We ran r2SCAN on Pb2 S1 Se7 Sn6 (space group Cm) and found that its mean electron effective mass is 0.22 m_e.

When the (20-1) surface plane of Cu1 Hf4 Si4 (space group C2/m) is calculated with r2SCAN, the work function is 4.49 eV.

When Im-3 IrP3(100) on R-3m LiCoO2(10-14) is calculated with r2SCAN+rVV10 with HSE06 band edges, the valence offset (film less substrate) is 2.49 eV and the conduction offset (film less substrate) is -1.07 eV.

We ran r2SCAN on PdTe2 (space group P-3m1) (-2% uniaxial strain along [11-20]) and found that its mean transverse strain is 0.757 %.

We ran r2SCAN+rVV10 on As1 Cu1 Na2 S4 (space group I-4) and found that its formation energy is -0.69 eV/atom.

We ran r2SCAN+rVV10 with HSE06 band edges on the chlorine self-interstitial (Cl_i) in Cl1 O1 Sc1 (space group Pmmn) (in the growth regime where the defect forms most readily) and found that its formation energy with Fermi level in mid gap is 1.07 eV.

When Cu1 Si2 Ti1 (space group P4/nmm) is calculated with r2SCAN, the lowest optical phonon at the zone centre (negative if imaginary) is 147.0 cm⁻¹.

When the O 1s core level of Sr2Nb2O7 (space group Cmc21) is calculated with HSE06, the binding energy from the valence band top is 526.42 eV.

We ran a learned potential on amorphous Si0.66Y0.34O1.83 and found that its density is 3.258 g/cm³, its number density is 71.146 atoms/nm³ and its mean coordination of the cations is 4.837.

We ran HSE06 on Cs2 Ga1 Li3 O4 (space group Ibam) and found that its computed least direct gap is 5.51 eV.

We ran r2SCAN on Rh2Cu3 (space group R-3m) (+1% biaxial strain in the (0001) plane) and found that its volume is 12.7 Å³/atom.

We ran r2SCAN on Pt7 Ti1 (space group I4/mmm) and found that its shear modulus is 85.2 GPa, its Young's modulus is 230 GPa, its Poisson ratio is 0.35, its density is 19.3 g/cm³, its hydrostatic bulk modulus is 260 GPa and its universal anisotropy index is 0.41.

When positive charge carriers (holes) in Al2 Ge1 O6 Sr1 (space group C2/c) is calculated with HSE06 + spin-orbit coupling, the Seebeck coefficient at 600 K (doping 1e+18 per cm³) is 691 μV/K, the Seebeck coefficient at 600 K (doping 1e+19 per cm³) is 493 μV/K, the Seebeck coefficient at 600 K (doping 1e+20 per cm³) is 299 μV/K and the Seebeck coefficient at 600 K (doping 1e+21 per cm³) is 130 μV/K.

In the lab, SrGeO3 (Pm-3m) shows a bulk modulus of 194 GPa (powder X-ray diffraction in a diamond anvil cell). When pseudowollastonite-type SrGeO3 is calculated with r2SCAN, the bulk modulus is 71 GPa.

When Pnma NdRhO3(001) on Fd-3m Ge(110) is calculated with r2SCAN+rVV10, the work of separation is 2.06 J/m², the shortest distance across is 1.83 Å and the interface dipole is -0.575 eV.

When Si7 Sn1 (space group P-4m2) ((001) in-plane biaxial strain of -1%) is calculated with LDA, the computed smallest direct gap is 0.355 eV.